1. cubic In3 Mg1 O1 [Pm-3m]: hybrid DFT (HSE06) volume per atom 22 Å3/atom
2. tetragonal Co2 Fe1 Ta2 Ti5 [P4/mbm]: DFT (r2SCAN) volume per atom 15 Å3/atom
3. orthorhombic B2 Cr1 Mo1 [Amm2]: mBEEF volume per atom 9 Å3/atom
4. GdTixAl1−xO3 (x = 0.75) [Pnma], randomly mixed alloy: r2SCAN+U volume per atom 12 Å3/atom
5. spinel Mg2GeO4, +1.2% [001] uniaxial strain: DFT (r2SCAN) volume per atom 10 Å3/atom; vs lab value: unstrained Mg2GeO4 (Fd-3m): volume 10.01 Å³/atom (diffraction)
6. tetragonal Fe1 Ni6 W1 [P4/mmm], external pressure of 7.5 GPa: DFT (r2SCAN) volume per atom 11 Å3/atom
7. orthorhombic Mo1 Nb2 O8 [Cmm2], +2% equibiaxial strain in (001): PET-OMAD-S (machine-learned potential) volume per atom 14 Å3/atom
8. tetragonal Ag2 B1 In1 S4 [I-4]: PET-MAD-S 1.6 (machine-learned potential) volume per atom 20 Å3/atom
9. tetragonal Br1 Cl6 Cs2 Ni1 [I4/mmm]: r2SCAN+U+rVV10 volume per atom 29 Å3/atom
10. Heusler TiPd2Sn [Fm-3m]: PBEsol+D3(BJ)-ATM volume per atom 16 Å3/atom
11. monoclinic Ge2 Hf1 Si2 Ti3 [Pm]: DFT (r2SCAN) volume per atom 16 Å3/atom
12. Ni3Pd [I4/mmm]: DFT-PBEsol volume per atom 12 Å3/atom